Simulation summary

Formula & Space group & System & experiment & Theory & Result \\
\hline
tetragonal Au$_{2}$Y & I4/mmm & - & a = 3.691, c = 8.959 Å (MoSi2 type) & DFT (PBE) & lattice parameter a 3.750 Å; cell parameter along the c axis 9.076 Å \\
tetragonal AuPtTi & P4/nmm & - & - & DFT (r2SCAN) & lattice parameter a 3.372 Å; cell parameter along the c axis 8.538 Å; crystallographic density D$_{x}$ 15.05 g/cm3; mean nearest-neighbour distance 2.695 Å \\
orthorhombic germanium carbide (GeC) & Iba2 & - & - & DFT (r2SCAN) & lattice parameter a 5.683 Å; b-axis lattice constant 5.706 Å; cell parameter along the c axis 5.704 Å; crystallographic density D$_{x}$ 6.080 g/cm3; mean nearest-neighbour distance 1.760 Å \\
Ti2RuNiSb2 & I-42d & - & - & DFT (r2SCAN) & lattice parameter a 6.019 Å; cell parameter along the c axis 12.00 Å; crystallographic density D$_{x}$ 7.622 g/cm3; mean nearest-neighbour distance 2.575 Å; minimum interatomic distance 2.562 Å \\
chalcopyrite MgSiP2 & I-42d & - & a = 5.72, c = 10.11 Å, density = 2.29 g/cm³ (chalcopyrite, from lattice constants) & DFT (r2SCAN) & lattice parameter a 5.713 Å; cell parameter along the c axis 10.18 Å; crystallographic density D$_{x}$ 2.284 g/cm3; mean nearest-neighbour distance 2.323 Å; shortest center-to-vertex distance in the Si coordination polyhedron 2.250 Å; maximum first-shell bond length around silicon 2.250 Å \\
wulfenite (lead molybdate) & I4$_{1}$/a & at a pressure of 12 GPa & PbMoO4 (I41/a) at ambient pressure: a = 5.434, c = 12.107 Å (diffraction); PbMoO4 (scheelite, I41/a) at ambient pressure: density = 6950 kg/m³ (298 K) & DFT (r2SCAN) & lattice parameter a 5.289 Å; cell parameter along the c axis 11.34 Å; crystallographic density D$_{x}$ 7.685 g/cm3; mean nearest-neighbour distance 1.888 Å; shortest center-to-vertex distance in the Pb coordination polyhedron 2.484 Å; maximum first-shell bond length around lead 2.509 Å \\
L12 Ni$_{3}$Mn & - & Nb incorporated on the Ni sublattice (Nb$_\text{Ni}$), 1-in-24 replacement & - & DFT (r2SCAN) & lattice parameter a 3.575 Å; average bond length at the dopant site (12 nearest neighbors) 2.587 Å; per-atom volume change ΔV/V$_{0}$ 2.315 % \\
rhombohedral Cu$_{3}$Au & R-3m & - & - & DFT (r2SCAN) & lattice parameter a 5.288 Å; cell parameter along the c axis 6.453 Å; crystallographic density D$_{x}$ 12.36 g/cm3; mean nearest-neighbour distance 2.638 Å; average distance from Au to its 12 nearest neighbors 2.641 Å \\